Measured properties

[experimental] GeBi2O5 (Pnma, Z = 4, diffraction): volume of the unit cell = 440.9 Å³
[experimental] Pb3Mg3TeO6(PO4)2 (trigonal, P321, Z = 1, X-ray diffraction): volume of the unit cell = 319.3 Å³
[experimental] ThOs2 (Fd-3m, 24 atoms per cell, diffraction): volume of the unit cell = 459.2 Å³
[experimental] VCu13Sn3S16 (P-43n, Z = 2, 293 K, diffraction): volume of the unit cell = 1249 Å³
[experimental] YCu3Mn4O12 (CaCu3Mn4O12 type, Im-3, Z = 2): volume of the unit cell = 381.4 Å³